Calculated properties

According to r²SCAN+U, the (110) face of Zn2MnO3 [Cm] has a surface energy of 1.13 J/m².
According to r²SCAN+U, Ba2Mn2O5 [Pbam] has a volume of 14.1 Å³ per atom.
According to r²SCAN, Ta3AsP6O24 [R3] has an electron Frohlich coupling of 7.61 and a mean longitudinal polar phonon of 63 meV.
At the r²SCAN level, V5Mn4C3 [I4/mmm] shows a net moment of 0.54 μB per atom.
According to r²SCAN+rVV10, VAtO5 [Cc] has an electron density of states mass of 2.9 m_e, an effective density of conduction states at 300 K of 1.3e+20 per cm³, a distance to the next conduction band of 1.17 eV, a hole mass of 3.0 m_e, a hole density of states mass of 8.3 m_e and an effective density of valence states at 300 K of 6e+20 per cm³.
According to DFT-LDA, PtCo5 [P-62m] has a net moment of 1.39 μB per atom.
At the r²SCAN+U level, Sr6Co3ScO12 [P1] shows an elastic constant (C45) of 18.1 GPa, an elastic constant (C46) of 17.0 GPa and an elastic constant (C56) of 14.0 GPa.
According to HSE, an iron dopant on a silicon site in non-crystalline Hf0.1667Si0.1667O0.6667 (⟨…⟩ over sites) (remark: this method missed its lab check; a learned potential made the glass; only 1 of 6 sites gave a value) has a vertical level above valence band (charge 0 to +1) of -0.32 eV and a vertical level below conduction band (charge 0 to +1) of 6.24 eV.
According to r²SCAN+rVV10 shifted to the HSE06 gap, C16H10Br2O3 [P-1] has a refractive index at long wavelengths of 1.86, an electronic permittivity of 3.47, a refractive index at 589 nm of 1.96, a birefringence at long wavelengths of 0.378, a birefringence at 589 nm of 0.505 and a Abbe number of 10.
At the r²SCAN level, GeSi2 [Imma] (under uniaxial strain of -0.5% in the [010] direction) shows an energy relative to the unstrained cell of 0.293 meV/atom and a uniaxial stress, positive in tension of -0.835 GPa.
According to r²SCAN, Ba2Ag3InSn4 [P-4m2] has a plasma frequency of 4.01 eV, a rms Fermi velocity of 6.48 ×10⁵ m/s, a resistivity times mean free path of 21.9 ×10⁻¹⁶ Ω m², a lowest plasma frequency of 2.38 eV, a highest plasma frequency of 4.61 eV and a resistivity times mean free path along best axis of 17.1 ×10⁻¹⁶ Ω m².
According to r²SCAN, YRuRh2B [P4/mmm] has a field gradient Vzz (Y) of 0.54 ×10²¹ V/m², a field gradient's asymmetry (Y) of 0.00, a field gradient Vzz (Ru) of -9.08 ×10²¹ V/m², a field gradient's asymmetry (Ru) of 0.00, a quadrupole coupling size (Ru) of 101 MHz and a highest NQR line (Ru) of 30.3 MHz.
In the lab, BiFeO3 (R3c) shows a C11 of 215 GPa (by acoustic pump-probe spectroscopy, on a single crystal). According to r²SCAN, rhombohedral BiFeO3 [R3c] has an isotropic shear modulus of 36.7 GPa, an isotropic Young's modulus of 99.1 GPa, an isotropic Poisson's ratio of 0.349, an elastic constant C11 of 223 GPa, an elastic constant C12 of 120 GPa and an elastic constant C13 of 47.4 GPa.
According to HSE, Fr2MoBr6 [Fm-3m] has a sizes of the largest moments within atomic spheres (Mo) of 1.52 μB.
At the r²SCAN level, ScHf2Si2 [P4/mbm] shows an interband ε2 (3 eV) of 14 and an interband ε2 (5 eV) of 10.
At the r²SCAN with HSE06 band edges level, the Ti5Ge3/AlN(10-10) interface (remark: this method failed its lab check) shows an electron barrier of 2.60 eV and a hole barrier of 3.01 eV.
At the r²SCAN+rVV10 level, Sr4As [Pm-3m] shows an interband ε2 (0.5 eV) of 25, an interband ε2 (0.75 eV) of 22, an interband ε2 (1 eV) of 16, an interband ε2 (1.25 eV) of 15, an interband ε2 (1.5 eV) of 8.7 and an interband ε2 (2 eV) of 6.2.
According to HSE, the (0001) face of strontium nitride bromide [R-3m] (outermost layer a half layer of Br, subsurface Sr, from the bulk band edges) has a surface electron affinity of 2.86 eV.
According to r²SCAN+rVV10 and r²SCAN, MgZn2Te3 [Cc] has an elastic constant (C46) of -6.9 GPa.
At the MACE-MPA-0 (machine-learned potential) level, CsZnAs [Cmcm] shows a highest zone-centre vibration of the computed cell of 194.6 cm⁻¹.
At the r²SCAN with HSE06 band edges level, the NiSi2/Si(110) interface, with segregated W (remark: this method failed its lab check) shows an electron barrier of 0.29 eV and a hole barrier of 0.83 eV.
According to r²SCAN+rVV10, BaY2S4 [Cmcm] (at 600 K) has a lattice thermal conductivity within one 100 nm grain (a) of 1.8 W/(m K), a lattice thermal conductivity within one 100 nm grain (b) of 0.99 W/(m K) and a lattice thermal conductivity within one 100 nm grain (c) of 1.1 W/(m K).
According to r²SCAN+rVV10, La3YBi4 [Cmmm] has a resistivity times mean free path along worst axis of 174 ×10⁻¹⁶ Ω m².
At the r²SCAN level, V2CuGa [P21/m] shows a volume of 13.2 Å³ per atom.
According to r²SCAN, Li2HfTiPd2In2 [P-4m2] has an energy above hull of 0.0 meV/atom, a cohesive energy of 3.94 eV/atom, a density of 8.63 g/cm³ and a formation energy with spin-orbit coupling of -0.546 eV/atom.
According to HSE, the complex formed by an oxygen interstitial and a niobium dopant on a zirconium site in monoclinic zirconia [P21/c] (remark: Nb_Zr–O_i(+1) is lower with its parts further apart) has a binding energy (positive if they attract) (Nb_Zr(+1) + O_i(0) → Nb_Zr–O_i(+1)) of -0.18 eV.
According to r²SCAN+SOC, CuAu2InO6 [C2/c] (remark: The undoped crystal's own electrons and holes change the coefficient by 10 μV/K or more up to 10¹⁹ per cm³ at 600 K and up to 10²⁰ at 900 K, and the second set's often at heavier doping and lower temperature too. Those values, of which some even have their sign reversed, hang on the gap, and on giving electrons and holes the same relaxation time. r2SCAN usually makes a gap too narrow. HSE06 gives these bands a gap of 1.81 eV; The holes are so heavy that they may hop rather than move in bands, which the calculation assumes) has a undoped conductivity over relaxation time (best conducting, 600 K) of 0.025 ×10¹⁸ per Ω m s, a undoped conductivity over relaxation time (best conducting, 900 K) of 0.35 ×10¹⁸ per Ω m s, a undoped conductivity over relaxation time (second, 600 K) of 0.022 ×10¹⁸ per Ω m s, a undoped conductivity over relaxation time (second, 900 K) of 0.28 ×10¹⁸ per Ω m s, a undoped conductivity over relaxation time (third, 600 K) of 0.0055 ×10¹⁸ per Ω m s and a undoped conductivity over relaxation time (third, 900 K) of 0.085 ×10¹⁸ per Ω m s.
At the r²SCAN+U shifted to the HSE06 gap level, Mn15O28 [P-1] shows a refractive index at long wavelengths of 2.49, an electronic permittivity of 6.20, a refractive index at 589 nm of 2.98, a birefringence at long wavelengths of 0.451, a birefringence at 589 nm of 0.583 and an onset of direct absorption at 1 per μm of 2.01 eV.
At the r²SCAN level, MoCrPt14 [P4/mmm] shows a states at the Fermi level per eV per atom of its element (Mo 4d) of 1.09, a states at the Fermi level per eV per atom of its element (Cr 3d) of 0.87 and a states at the Fermi level per eV per atom of its element (Pt 5d) of 0.94.
At the r²SCAN level, Ba3Al3N5 [P-1] shows an elastic constant (C45) of -0.6 GPa, an elastic constant (C46) of -12.5 GPa and an elastic constant (C56) of -10.4 GPa.
At the r²SCAN+U level, LiAgPuBr6 [P-31c] shows a net moment of 0.44 μB per atom.
According to r²SCAN, LiCd4Ge5O14(OH) [P-1] has an energy above hull of 1 meV/atom, a cohesive energy of 4.38 eV/atom and a density of 5.32 g/cm³.